Calculated properties

[r2SCAN] Li2HgO2 (space group Amm2): formation energy = -1.37 eV per atom
[r2SCAN+U] orthorhombic La2Mn2O5 (space group Ima2): formation energy = -2.91 eV per atom
[r2SCAN] Li2PrBr3 (space group R3m): formation energy = -1.62 eV per atom
[HSE06] monoclinic BaMnFe3O7 (space group Cc): formation energy = -2.03 eV per atom
[r2SCAN] TiIr (space group P4/mmm): formation energy = -0.93 eV per atom
[r2SCAN+rVV10] cubic LaIrAs (space group P213): formation energy = -1.09 eV per atom
[r2SCAN+D4] triclinic H3PO2Cl (space group P1): formation energy = -1.04 eV per atom
[r2SCAN+rVV10] orthorhombic Al2SnSe4 (space group Cccm): formation energy = -0.83 eV per atom
[WC] tetragonal LiAlGeO4 (space group I-4): formation energy = -2.30 eV per atom
[r2SCAN+rVV10] rhombohedral LiSr3OsO6 (space group R-3c): formation energy = -2.53 eV per atom
[r2SCAN] cubic LiRu2As (space group Fm-3m): formation energy = -0.20 eV per atom
[r2SCAN] monoclinic ordered Li2Hf0.5Ti0.5N2 (space group P2/m): formation energy = -1.28 eV per atom
[r2SCAN] tetragonal Nb2Si2CN (space group P4mm): formation energy = -0.29 eV per atom
[r2SCAN] antifluorite sodium oxide: formation energy = -1.36 eV per atom [experimental value: formation enthalpy -1.44 eV/atom (anti-fluorite, 298 K)]
[r2SCAN+rVV10] SrCa2Br6 (space group R-3): formation energy = -2.32 eV per atom
[r2SCAN+rVV10] trigonal KAgMgTe2 (space group P3m1): formation energy = -0.87 eV per atom
[r2SCAN+U+rVV10] Ac2MgO4 (space group I4/mmm): formation energy = -3.36 eV per atom
[r2SCAN+U] monoclinic FeReO5 (space group C2/c): formation energy = -1.67 eV per atom
[r2SCAN] cubic Zr2MoTc (space group Fm-3m): formation energy = -0.13 eV per atom
[r2SCAN] Co2VSn (space group Fm-3m): formation energy = -0.08 eV per atom
[PBE] cubic silver telluride (Ag2Te) (space group I4132): formation energy = 0.18 eV per atom [experimental value: Ag2Te (P21/c): formation enthalpy -37.2 kJ/mol (298 K)]
[r2SCAN+rVV10] monoclinic ordered Rb0.25Li0.75Cl (space group C2/m): formation energy = -2.10 eV per atom
[PBE] cubic aluminium fluoride, no spin: formation energy = -3.52 eV per atom [experimental value: AlF3 (R-3c): formation enthalpy -1510 kJ/mol (298 K, Kubaschewski thermochemical tables)]
[PBEsol] Na2SrSe2 (space group P-3m1): formation energy = -1.44 eV per atom